Sr₅SnNb₃₆O₉₆ [C2] / r²SCAN / volume: 13.0 Å³/atom
Ra5ThAu2Hg2 [P4/mmm] / PBEsol / volume: 37.6 Å³/atom
Fe3Pd6Cu2 [C2/m] / r²SCAN / volume: 13.7 Å³/atom
K₈Hg₂In₅VTe₁₆ [I4̄m2] / r2SCAN+rVV10 / volume: 33.5 Å³/atom
YbOsB₄ [Pbam] / r²SCAN / volume: 10.0 Å³/atom
LaZnSn₂ [P4/nmm] / r²SCAN / volume: 26.0 Å³/atom
Al₅NPAs₃ [Cm] / GFN1-xTB (tight binding) / volume: 19.2 Å³/atom
C5H6N2O5 [P-1], at 6 GPa / r2SCAN+D3(BJ) / volume: 7.2 Å³/atom; vs expt.: C5H6N2O5 (P-1) at ambient pressure: volume 9.51 Å³/atom (298 K, diffraction)